Calculated properties

We ran HSE on Ni2HfSnO6 (R3) and found that its computed least direct gap is 4.61 eV and its computed band gap with spin-orbit coupling is 4.54 eV.
We ran PET-OMat-S (machine-learned potential) on AgNi3Cu2 (P-3m1) and found that its formation energy is 0.14 eV per atom.
When chalcopyrite Ga2AsP (I-42d) is calculated with r²SCAN, the band gap's slope at 300 K is -0.43 meV/K, the band gap's zero point shift is -86 meV, the band gap's shift at 300 K is -168 meV, the band gap's change from 0 to 300 K is -82 meV and the mean electronic permittivity is 10.30.
As measured, Rb2SeO4 (Pnma) has a volume of 19.18 Å³/atom (diffraction). When Rb2SeO4 (Pnma) is calculated with r²SCAN, the volume is 18.9 Å³ per atom.
When Sn3BrCl5 (C2/m) is calculated with r2SCAN+rVV10, the energy above hull is 75 meV/atom, the cohesive energy is 3.13 eV/atom, the density is 3.58 g/cm³ and the formation energy with spin-orbit coupling is -1.073 eV/atom.
When ScRu2P2 (I4/mmm) is calculated with PET-MAD-S 1.6 (machine-learned potential), the bulk modulus is 164 GPa.
We ran GGA-PBEsol on a (100)-oriented Pb5SSe3Te surface (I4mm) (4.3 Å film) and found that its surface electron affinity is 3.38 eV.
When hole transport in Cd4SeS3 (Pmn21) is calculated with HSE06 with spin–orbit coupling, the highest power factor over relaxation time (300 K) is 8.7 ×10¹⁰ W/(m K² s), the highest power factor over relaxation time (600 K) is 26 ×10¹⁰ W/(m K² s) and the highest power factor over relaxation time (900 K) is 42 ×10¹⁰ W/(m K² s).
We ran r²SCAN on BaAu(HF2)F4 (P-1) and found that its electrons per atom (filled shells, F 2p) is 5.6 and its band centre from the valence band top (filled shells, F 2p) is -2.41 eV.
We ran GGA-PBEsol on MoAu8 (I4/mmm) and found that its formation energy is 0.18 eV per atom.
We ran HSE on a vacant Te site neighboring a Cl-for-Te substitution (Va_Te–Cl_Te) in CdTe (remark: the host may rearrange around Cl_Te–v_Te(+1)) and found that its binding energy (positive if they attract) (Cl_Te(+1) + v_Te(0) → Cl_Te–v_Te(+1)) is 0.36 eV.
When RuOF (P41212) is calculated with r²SCAN, the sunlight absorbed by an opaque piece is 60 %, the daylight through a 10 nm film is 50 %, the width of hyperbolic range is 0.00 eV and the mean interband ε2 from 800 to 2500 nm is 21.
We ran r2SCAN+U on MnVSbO6 (Pbcn) and found that its magnetisation is 0.59 T.
We ran B3PW91 on CsKAg2O4 (C2) (-3% biaxial strain in the (001) plane, other dimensions held) and found that its computed smallest direct gap is 3.363 eV.
When a N-for-Se substitution (N_Se) in Ag2SnSe3 (Imm2) (site 2b at 0 0.5 0.27) is calculated with r2SCAN+rVV10 with HSE06 band edges, the transition level above valence band (0/-1) is 0.08 eV and the transition level below conduction band (0/-1) is 0.03 eV.
We ran HSE12s on NiCuAl (Imma) and found that its computed band gap is 0.00 eV.
When Mg4IrPdGe2 (P-6m2) is calculated with r²SCAN, the bulk modulus is 98 GPa.
When La2Ni2Au (Cmmm) is calculated with LAK, the computed band gap is 0.00 eV.
When L1₂-ordered Pd3Ag is calculated with r²SCAN, the field gradient Vzz (Pd) is 2.42 ×10²¹ V/m², the field gradient's asymmetry (Pd) is 0.00, the quadrupole coupling size (Pd) is 38.6 MHz, the highest NQR line (Pd) is 11.6 MHz and the field gradient Vzz (Ag) is 0.00 ×10²¹ V/m².
In the lab, V2O5 (Pmmn) shows an electronic permittivity of 4 and a refractive index of 2.42. When V2O5 (Pbam) is calculated with r²SCAN, the electronic permittivity is 5.41, the ionic permittivity is 40.6, the refractive index is 2.33, the birefringence is 0.707, the reflectance below the gap is 0.159 and the electronic polarisability is 13.6 Å³ per formula unit.
We ran r2SCAN+U on RbKFeO3 (P-1) and found that its energy above hull is 17 meV/atom and its density is 3.89 g/cm³.
When CsGaTe2 (I-42d) is calculated with r2SCAN+rVV10, the net magnetic moment is 0.00 μB per atom.
When K2GdCl5 (Pnma) is calculated with r2SCAN+rVV10, the net magnetic moment is 0.88 μB per atom.
When TaPt4Zn3 (P4/mmm) is calculated with r²SCAN, the states at the Fermi level per eV per atom of its element (Ta 5d) is 0.77, the states at the Fermi level per eV per atom of its element (Pt 5d) is 0.18 and the states at the Fermi level per eV per atom of its element (Zn 3d) is 0.008.
When Ta2Ru5B2P (P4/mbm) is calculated with r²SCAN, the mean Bader basin volume (Ta) is 12.6 Å³, the mean Bader basin volume (Ru) is 14.3 Å³, the mean Bader basin volume (B) is 7.2 Å³ and the mean Bader basin volume (P) is 12.4 Å³.
When KYMgBr6 (P-31c) is calculated with r2SCAN+rVV10, the mean Bader basin volume (K) is 22.0 Å³, the mean Bader basin volume (Y) is 14.7 Å³, the mean Bader basin volume (Mg) is 6.0 Å³ and the mean Bader basin volume (Br) is 41.9 Å³.
When CsSnBi (P63mc) is calculated with r2SCAN+rVV10, the energy above hull is 12 meV/atom, the cohesive energy is 2.64 eV/atom, the density is 5.96 g/cm³ and the formation energy with spin-orbit coupling is -0.371 eV/atom.
We ran sX-LDA on HfPt2Ni (P4/mmm) and found that its computed band gap is 0.00 eV.
When ScBi3As4O16 (P2) is calculated with HSE, the mean electron effective mass is 1.12 electron masses.
When BaSiN2 (Cmce) is calculated with r²SCAN, the mean phonon frequency (Ba) is 102 cm-1, the mean phonon frequency (Si) is 521 cm-1 and the mean phonon frequency (N) is 540 cm-1.
We ran r²SCAN on Mg3Ag7Ga2 (I4/mmm) and found that its absorption of a small sphere in water (400 to 700 nm) is 17 μm²/μm³ and its absorption of a small sphere in water (700 to 1350 nm) is 3.3 μm²/μm³.
When PdVTe2 (Pmna) is calculated with r2SCAN+rVV10, the states at the Fermi level is 0.36 per eV per atom.